Simulation summary

## Y5Mo2O12 (#31), at 300 K
r2SCAN+U results
frequency below which phonons contribute 50% of κL in 100 nm grains: 77 cm-1
frequency below which phonons contribute 90% of κL in 100 nm grains: 240 cm-1

## LaInTe2 (#160)
r2SCAN+rVV10 results
mean atomic volume: 37.2 Å³ per atom

## spinel cadmium thioaluminate (#227)
DFT (r2SCAN) results
S-site field-gradient asymmetry parameter: 0.00
magnitude of the S quadrupole coupling constant: 1.69 MHz
highest NQR transition frequency for S: 0.846 MHz

## TlCu2F4 (#15)
DFT (r2SCAN) results
formation enthalpy: -1.67 eV atom⁻¹

## Mg2Y3Tl (#164)
SevenNet-l3i5 (machine-learned potential) results
formation enthalpy: -0.24 eV atom⁻¹

## NdPdSn (#62)
DFT (r2SCAN) results
mean imaginary dielectric constant ε₂ due to interband transitions at wavelengths of 800 to 2500 nm: 22

## CaCu2As2 (P-3m1)
DFT (r2SCAN) results
remark: without LO-TO splitting
highest phonon wavenumber at q = 0 (without LO–TO splitting): 217 cm-1

## CrAlGe (#43)
DFT (r2SCAN) results
mean Bader basin volume V_Bader of Cr: 13.6 Å^3
mean Bader basin volume V_Bader of Al: 9.9 Å^3
mean Bader basin volume V_Bader of Ge: 20.6 Å^3

## Cs2PtH4 (P42/mnm)
DFT (r2SCAN) results
valence-band separation Ev1 − Ev2: 0.00 eV

## amorphous Al47Hf36W17 oxide
r2SCAN+rVV10 results
remark: a learned potential made the glass; this method failed its lab check; its conductivities tend to be low
thermal conductivity (Allen-Feldman, 300 K): 0.765 W/m-K
thermal diffusivity α at 300 K: 0.326 mm²/s

## CaCrO4 (I41/a)
DFT (r2SCAN) results
mean atomic volume: 12.3 Å³ per atom
measured: CaCrO4 (I41/amd): volume 13.89 Å³/atom (diffraction)

## NiAl (110)/V-ended aluminium diboride-structured VB2 (0001) interface
r2SCAN+rVV10 results
work of separation W_sep: 4.42 J/m²
work of adhesion Wad (at most 2γ_metal): 4.00 J/m²
θc: 0 °
interfacial distance: 2.11 Å

## BaLa4Ag5 (P4/mmm)
DFT (r2SCAN) results
hyperbolic bandwidth: 0.00 eV
mean imaginary dielectric constant ε₂ due to interband transitions at wavelengths of 800 to 2500 nm: 23

## Li3RhH6 (#62), (100)-oriented surface, Li-terminated, with LiH2 beneath, from the bulk band edges
DFT (r2SCAN) results
surface electron affinity: 2.81 eV

## NH4ZnBr3 (#1)
r2SCAN+rVV10 shifted to the HSE06 gap results
refractive index n at 30° from [100] (λ = 589 nm): 1.74
n (λ = 589 nm, E at 12° to b): 1.75
n(589 nm) at 16° from c: 1.76

## CaBi2GaO6 (#146)
r2SCAN + SOC results
spin part of the magnetisation: 0.08 T

## Ba5Au2Ge2 (#64)
DFT (r2SCAN) results
formation enthalpy: -0.69 eV atom⁻¹

## HfTi2VSe8 (#10), nanosheet, 2 layers
rVV10 results
cleavage energy: 0.46 J/m²

## HfNb2C2 (#71)
DFT (r2SCAN) results
intraband plasma frequency: 4.05 eV
vF,rms: 5.66 ×10⁵ m/s
ρ0λ product: 17.8 ×10⁻¹⁶ Ω m²
ωp,min: 2.33 eV
maximum plasma energy ħω_p: 4.92 eV
ρλ along the most favorable axis: 13.5 ×10⁻¹⁶ Ω m²

## TaNi2Rh (#123)
DFT (r2SCAN) results
remark: metallic, and in good metals electrons carry most of the heat
electronic contribution to the thermal conductivity at 300 K (Wiedemann–Franz law): 68 W/m-K
bulk-to-shear modulus ratio: 2.05
speed of longitudinal sound waves: 5.70 km s⁻¹
speed of sound (transverse waves): 3.10 km s⁻¹
average speed of sound: 3.46 km s⁻¹
Debye characteristic temperature: 439 K
lower limit of lattice thermal conductivity: 1.2 W/m-K

## Zr4PdPt3 (#6)
DFT (r2SCAN) results
absorption cross section per unit volume of a small sphere in water from 400 to 700 nm: 15 μm²/μm³
absorption cross section per unit volume of a small sphere in water from 700 to 1350 nm: 5.3 μm²/μm³

## silver hexafluoroantimonate (#206), Sb interstitial, in the growth that favours it most
r2SCAN with HSE06 band edges results
remark: further charges may be stable
formation energy for EF in the middle of the band gap: 1.01 eV

## ordered GeSe0.5S1.5 (#8)
r2SCAN+rVV10 results
percent expansion of the a axis for 1% volume expansion: 0.39
percentage b-axis strain at 1% volumetric strain: 0.08
percentage change in lattice constant c for a volume change of 1%: 0.59

## Ru6Ag5Zn2Al2Ge3 (#123)
phonons alone in PBEsol, at 300 K results
electron mean free path at 300 K: 11.1 nm

## RbAgFeCl5 (#15)
r2SCAN+U+rVV10 results
computed energy band gap: 0.99 eV

## La8Pt2Se2TeS3 (#12), -1.5% biaxial strain in the (100) plane
hybrid DFT (HSE06) results
computed energy band gap: 0.00 eV

## Co9Al (#83)
DFT (r2SCAN) results
volumetric mass density: 8.29 g cm⁻³
cohesive energy of the solid: 4.70 eV atom⁻¹
density of states at the Fermi energy: 0.86 per eV per atom

## Li3Nb7Pd2 (#123)
DFT (r2SCAN) results
computed energy band gap: 0.00 eV

## C11H11CdNO5 (#2)
r2SCAN+rVV10 results
computed smallest direct gap: 3.56 eV

## Fe3CoNi2 (#47)
MEAM (force field) results
lowest zone-center optical phonon frequency (negative if imaginary): -35.83 cm-1

## barium hexafluoroplatinate (#166), (11-20)-oriented surface, terminated by 2 F, with BaPtF2 beneath, from the bulk band edges
hybrid DFT (HSE06) results
E_vac − E_VBM: 9.29 eV

## Pd5Ag (#123)
HISS results
computed energy band gap: 0.00 eV